Experimentally, ScBO3 (R-3c) has a bulk modulus of 166 GPa (synchrotron powder XRD in a diamond anvil cell at room temperature). We ran r2SCAN+U on calcite-type ScBO3 and found that its K_0 is 176 GPa. When 3R-NbS2 (start: PBEsol) is calculated with G₀W₀@PBEsol, the inelastic lifetime τ of 2 eV holes from PBEsol-based G0W0 is 3.0 fs, the hole inelastic mean free path at 2 eV (G0W0 on top of PBEsol) is 1.1 nm and the hot-electron inelastic scattering length at 5 eV by G0W0 starting from PBEsol is 0.4 nm. When a neutral vacancy on the P sublattice (V_{P}) (site 2 of 6) in monoclinic Ga4P3As (space group Pm) (32-atom cell, from the pure elements) is calculated with GGA-PBEsol, the formation energy E_f is 3.0 eV. We ran HSE on tetragonal Cs2TcI5Cl (space group I4mm) and found that its computed band gap is 1.9 eV. We ran r2SCAN+D3(BJ) on monoclinic I2Br (space group C2) and found that its lowest zone-centre optic mode frequency (negative when imaginary) is 27.48 1/cm. We ran r2SCAN+rVV10 on orthorhombic potassium platinum selenide K2PtSe2 (space group Immm) (at 300 K) and found that its heat-carrier mean free path (median) is 25 nm, its median group velocity of heat-carrying phonons is 2.1 km s⁻¹ and its κ-weighted median phonon relaxation time is 9.9 ps. When the (111) surface plane of orthorhombic scandium tungsten oxide ScWO4 (space group Cmmm) (2 O termination above ScW) is calculated with r2SCAN+U, the local magnetic moment of the topmost W atoms is 0.34 Bohr magnetons. We ran r²SCAN on orthorhombic terbium titanium oxide Tb2TiO5 (space group Pnma) (at 300 K) and found that its heat-carrier mean free path (median) is 75 nm, its median group velocity of heat-carrying phonons is 3.0 km s⁻¹ and its κ-weighted median phonon relaxation time is 23 ps. When In2Te (space group R-3m) (at 4 GPa) is calculated with GGA-PBEsol (remark: without LO-TO splitting), the maximum zone-center phonon frequency (no LO-TO splitting) is 148 1/cm. We ran r²SCAN on Y3ScCSb2 (space group Immm) and found that its Y 4d electron count per atom (filled states) is 2.1, its Sc 3d electron count per atom (filled states) is 1.8, its band center ε_3d − E_F of occupied Sc states is -2.40 eV, its C 2p electron count per atom (filled states) is 3.4, its band center ε_2p − E_F of occupied C states is -2.73 eV and its Sb 5s electron count per atom (filled states) is 1.5. We ran r²SCAN on monoclinic tantalum oxide Ta12O29 (space group C2/m) and found that its resistivity × MFP, worst axis is 129 ×10⁻¹⁶ Ω m². When monoclinic BaTe3O7 (space group P2_1/c) is calculated with r²SCAN, the computed band gap is 3.6 eV. We ran HSE06+D3(BJ) on triclinic HgHBr (space group P1) and found that its lowest zone-centre optic mode frequency (negative when imaginary) is -31.28 1/cm. When Ge substituting for B (Ge_{B}) in monoclinic LaB3O6 (space group C2/c) (site 8f at 0.23 0.43 0.08, in the growth that favours it most) is calculated with r2SCAN with HSE06 band edges, the defect formation energy at the valence band maximum (q = 0) is 2.37 eV, the defect formation energy at the valence band maximum (q = -1) is 5.13 eV, the defect formation energy at the valence band maximum (q = -2) is 11.54 eV and the defect formation energy at the valence band maximum (q = -3) is 17.46 eV. When tetragonal YCo2Sn intermetallic (space group I4/mmm) (on the lattice of YRh2Sn) is calculated with r²SCAN, the lowest zone-centre optic mode frequency (negative when imaginary) is 86.95 1/cm. We ran r²SCAN on the (001) surface plane of orthorhombic manganese arsenide Mn3As (space group Cmcm) (Mn3As termination above Mn3As) and found that its local magnetic moment of the topmost Mn atoms is 4.08 Bohr magnetons. When monoclinic KRbLaYTe3S (space group Pm) is calculated with r²SCAN, the static ε_r is 12. When hexagonal IrAl2 intermetallic (space group P-62m) is calculated with GGA-PBEsol (remark: without LO-TO splitting), the maximum zone-center phonon frequency (no LO-TO splitting) is 436 1/cm. We ran r²SCAN on cubic Sr6GeO8 (space group Fm-3m) (at 300 K) and found that its 50% quantile of the κ_L-weighted phonon frequency distribution for a 100 nm grain size is 71 1/cm and its 90% quantile of the κ_L-weighted phonon frequency distribution for a 100 nm grain size is 213 1/cm. We ran PBEsol, with the gap widened to HSE06's on WBSe3 (space group P-3m1) (carriers: holes) and found that its optical dielectric constant ε_∞ with the gap opened to match HSE06 is 10.2 and its static dielectric constant ε_0 with a scissor correction to the HSE06 gap is 10.5. We ran r²SCAN on tetragonal Rb3Nb(O2)4 (space group I-42m) and found that its refractive index for light polarized perpendicular to the c axis is 1.634 and its refractive index for light polarized along the c axis is 1.633. When tetragonal yttrium nickel iridium phosphide Y2Ni3IrP4 (space group P-4m2) is calculated with r²SCAN, the ε′(633 nm) is 6.3 and the imaginary part of the dielectric function at 633 nm is 18. We ran r²SCAN on monoclinic rubidium vanadium bromide RbVBr6 (space group C2/m) (on the lattice of CsVBr6) and found that its computed band gap is 0.5 eV. When orthorhombic barium silver scandium telluride BaAgScTe3 (space group Cmcm) is calculated with HSE, the computed smallest direct gap is 1.40 eV. When AgCuRuF6 (space group P42nm) is calculated with r²SCAN, the density ρ is 5.24 g cm⁻³. When AgInSe2O8 (space group C2/m) is calculated with MACE-MPA-0 (machine-learned potential), the K_0 is 36 GPa. We ran r2SCAN+U on monoclinic KV(CO3)(PO4) (space group P2_1) and found that its site-resolved magnetic moment (V) is 0.81 Bohr magnetons. When orthorhombic Ti2Al intermetallic (space group Cmcm) is calculated with r²SCAN, the C44 is 57.5 GPa, the C55 is 81.1 GPa and the C66 is 72.3 GPa. We ran r2SCAN+rVV10 on BiIn3Te2 (space group I4/mmm) and found that its K_0 is 49 GPa. We ran r2SCAN with HSE06's shift on glassy 43.9In2O3-48.9SnO2-7.2SiO2 (mol%) (remark: a learned potential made the glass) and found that its n at 633 nm is 2.086. We ran r²SCAN on tetragonal strontium gold fluoride SrAu2F8 (space group I422) and found that its maximum squared thickness-shear coupling factor is 0.0 %, its max. e31,f (clamped film) is 0.02 C/m² and its maximum energy harvesting figure of merit is 0.01 GPa. When double perovskite Ba2ZnWO6 is calculated with r²SCAN, the Fröhlich binding energy for holes is 194 meV and the Fröhlich polaron binding energy E_p (electron) is 228 meV.